First-principles data

Compound, Space group, System, Functional, Remark, Result, measured
VIr₃(100)/Ba₄Sb₂O(001) stack, -, -, r²SCAN+rVV10 with HSE06 band edges, this method failed a lab check: a barrier's change between two metals on one substrate, n-SBH -0.16 eV; p-SBH 1.11 eV, -
Bi₂RhLa₆, P-62m, -, r²SCAN+rVV10, -, elastic stiffness constant C11 78.5 GPa; elastic stiffness constant C12 36.4 GPa; elastic stiffness constant C13 31.2 GPa; elastic stiffness constant C33 71.0 GPa; elastic stiffness constant C44 22.6 GPa, -
non-crystalline GeAsSe (atomic ratio Ge:As:Se = 10:17:73), -, -, r²SCAN with HSE06's shift, a learned potential made the glass, index of refraction at 1550 nm 2.625, -
C₉H₁₃ClCuN₂O₃, P2₁, -, r²SCAN+rVV10, -, conduction-band effective mass 8.50 m0, -
bixbyite indium oxide, -, "Mg_In defect, 24d site (0.28, 0, 0.25)", r²SCAN with HSE06 band edges, -, number of unpaired electrons in the 0 charge state 1; number of unpaired electrons in the -1 charge state 0.00, -
Sc₃Te, Cmcm, -, r²SCAN, -, total magnetic moment per atom 0.25 μB per atom, -
In₂MnCl₄, Pbam, -, r²SCAN+U+rVV10, -, largest on-site spin moment (sphere-integrated) 4.47 μ_B; avg. spin splitting (VBM − 1 eV to VBM) 0.013 eV; average spin splitting within 1 eV above the conduction band minimum 0.012 eV; energy difference E_non-AM − E_AM between the most stable non-altermagnetic and altermagnetic orders 0.4 meV per magnetic atom, -
IrGaMnO₆, C2/c, -, r²SCAN+U, -, compression modulus 150 GPa, -
C₈H₁₄Br₂N₂O₂, P2₁/c, -, r²SCAN+rVV10, -, conduction-band effective mass 3.40 m0, -
Ir₄MgSi₆, I-42m, -, HSE06, -, calculated band gap 0.00 eV, -
CsLi2Sb, Pmmn, -, r²SCAN+rVV10 shifted to the HSE06 gap, -, calculated blueshift of the absorption onset from the bandgap 0.58 eV; lowest photon energy with direct absorption coefficient α_dir ≥ 10 μm⁻¹ 2.44 eV; α_direct at λ = 589 nm 1.9 per μm; η_max of an ideal 0.5 μm thick solar cell (direct transitions only) 17.4 %, -
CuSr₂N₂O₈, C2/m, -, r²SCAN, -, direction-averaged hole mass m_h (harmonic mean) 1.464 m0; max. atomic spin moment m_s 0.609 μ_B; median energy of optical excitations 10.16 eV, -
Pd₅Sr₆O₁₅, C2, "F_O defect, 4c site (0.14, 0.85, 0.85)", r²SCAN with HSE06 band edges, -, "ZPL position for hole capture by a center of charge 0 1.31 eV; ΔE_b (classical, nonradiative hole capture, q = 0) 0.05 eV", -
ordered CuSe₀.₅S₀.₅, R3m, -, r²SCAN+rVV10, -, density 5.46 g/cm3; E_hull (compound itself excluded from the hull) 10 meV atom⁻¹; atomisation energy per atom 3.75 eV/atom; electronic density of states at the Fermi level N(E_F) 0.44 per eV per atom, -
SnPtO₄, P2/m, non-spin-polarized, r²SCAN+rVV10, -, V/N 11.4 Å³ per atom, -
Ca3SbBO3, P63/mmc, Te on Sb's site, r²SCAN with HSE06 band edges, -, ZPL position for hole capture by a center of charge 0 2.62 eV; relaxation energy for hole capture in charge state 0 0.40 eV; mean phonon energy E_ph for capture of a hole by the 0 charge state 53 meV; lower-bound Huang-Rhys factor for capture of a hole by the defect with charge 0 7.5; emission peak energy for radiative hole capture in charge state 0 2.23 eV, -
ordered Zr₀.₇₅Ti₀.₂₅Sb, R3, -, r²SCAN, -, L* value 74; CIE a* 1; color parameter b* 3; CIELAB chroma C* 3, -
PtNiNb₂, P2/m, superlattice period 2 + 2, PET-OMat-S (machine-learned potential), -, formation energy from the elements -0.37 eV/atom, -
Rb₃P₂Cl₉, P-3m1, -, HSE06, -, calculated band gap 2.54 eV, -
Al₃Ni₄Mg, R-3m, -, r²SCAN, -, bare Drude plasma energy 6.56 eV; minimum unscreened plasma energy over polarizations 6.14 eV; Q_LSP (−ε′/ε″) at 633 nm 0.12; fraction of incident sunlight absorbed by an opaque specimen 37 %; light transmittance τ_v of a 10 nm layer 42 %; interband ε_2 averaged over 800–2500 nm 8.9, -
AlKTe₂, I4/mcm, -, AM05, doubtful: it includes the strain energy of another functional's geometry, structural energy difference relative to the C2/c form -10.97 meV atom⁻¹, -
scandium monosulfide (ScS), P6₃/mmc, "(10-10) surface plane, 6.1 Å thin film", HSE06, -, calculated band gap 0.00 eV, "bulk ScS (Fm-3m): band gap = 0 eV (a metal, no gap)"
Ca₂Sr₂Sb₂S, I4/mmm, -, r²SCAN+rVV10, -, ΔE_hull 22 meV atom⁻¹; atomisation energy per atom 4.01 eV/atom; density 3.87 g/cm3; formation enthalpy with spin-orbit coupling -1.581 eV/atom, -
Pd4Pt3In, C2/m, -, r²SCAN, -, volume-normalised absorption cross-section of a small spherical particle in water over 400–700 nm 16 μm²/μm³; volume-normalised absorption cross-section of a small spherical particle in water over 700–1350 nm 3.4 μm²/μm³, -